At the r2SCAN meta-GGA level, Zr2Ti2Co in C2/m shows a formation energy of -0.06 eV/atom.
According to r²SCAN+rVV10, BaTa2Se6 in P-31m has a formation energy of -1.12 eV/atom.
At the DFT (PBEsol) level, Zr6O3N in R32 (R32 chemical order, 50% hetero-pairs) shows a formation energy of -2.10 eV/atom.
At the HSE06 hybrid DFT level, La2MgSiO6 in R-3 shows a formation energy of -3.27 eV/atom.
At the r2SCAN meta-GGA level, Sc24Ge8CN16 in P-6m2 (spin polarisation off) shows a formation energy of -1.63 eV/atom.
According to PBEsol+D3, Ba2SnS4 in Ama2 (remark: doubtful: it includes the strain energy of another functional's geometry) has a formation energy of -1.54 eV/atom.
According to r²SCAN+rVV10, Pb15NiS48 in P1 has a formation energy of -0.24 eV/atom.
According to r2SCAN meta-GGA, Cs2InCr2HfSe8 in C2/m has a formation energy of -1.10 eV/atom.
At the r2SCAN meta-GGA level, Ba2Zn2ClF7 in P2_1/m shows a formation energy of -3.27 eV/atom.
At the r2SCAN meta-GGA level, In2AsTe in R-3m shows a formation energy of -0.31 eV/atom.
According to r2SCAN meta-GGA, PdAg in I4_1/amd has a formation energy of -0.07 eV/atom.
At the r2SCAN meta-GGA level, Ag2Zn3Al in C2/m shows a formation energy of 0.04 eV/atom.
According to r2SCAN meta-GGA, K3Sr(BO3)2 in P-3m1 has a formation energy of -2.37 eV/atom.
According to r2SCAN meta-GGA, GdNi4P2 in P42/mnm has a formation energy of -0.83 eV/atom.
At the BLYP level, AlB2-type ThSi2 shows a formation energy of -0.39 eV/atom. When it is measured, the formation enthalpy is -174.1 kJ/mol (hexagonal, 298 K).
According to r²SCAN+rVV10, Tl2PdCl4 in P4/mmm has a formation energy of -1.02 eV/atom.
At the BEEF-vdW level, NdY2O4Cl in P4/mmm shows a formation energy of -3.28 eV/atom.
At the vdW-DF3-opt2 level, β-SrCN2 in R-3m shows a formation energy of -0.95 eV/atom. In experiments on SrCN2 (phase not stated), the formation enthalpy is -72.5 kcal/mol (298 K).
According to DFT (PBEsol), Hg3Zn4S3Te4 in R3m has a formation energy of -0.32 eV/atom.
According to OFR2, La2NiSb in Amm2 has a formation energy of -0.74 eV/atom.
According to r²SCAN+rVV10, Sr2SnTe4 in Ama2 has a formation energy of -1.20 eV/atom.
According to r2SCAN meta-GGA, CaAg in Pm-3m has a formation energy of -0.28 eV/atom. Experiment gives CaAg (alpha-TlI type, Cmcm) a formation enthalpy of -56 kJ/mol (solution calorimetry).
According to r2SCAN meta-GGA, NbNS in P2_1/c has a formation energy of -0.92 eV/atom.
According to HSE06 hybrid DFT, Bi2PS in R-3m has a formation energy of 0.04 eV/atom.
At the optB88-vdW level, KB2BiO6 in R-3 shows a formation energy of -2.01 eV/atom.
At the r2SCAN meta-GGA level, Ag3AlSn in P2_1/m shows a formation energy of 0.07 eV/atom.
At the PET-OMat-S (machine-learned potential) level, SrNi2Ga2 in Fddd shows a formation energy of -0.41 eV/atom.
At the RPA@r²SCAN level, NaPbIrH6 in F-43m shows a formation energy of -0.12 eV/atom.
According to r²SCAN+rVV10, TaTcOsGe in F-43m has a formation energy of -0.33 eV/atom.
At the DFT-LDA level, ZrVCu in Imma (remark: doubtful: it includes the strain energy of another functional's geometry) shows a formation energy of 0.02 eV/atom.
At the PET-OMat-S (machine-learned potential) level, HfZrTa2V4Ge4 in I4mm shows a formation energy of -0.52 eV/atom.
According to DFT (PBEsol), Ba3NiO4 in R-3c has a formation energy of -2.23 eV/atom.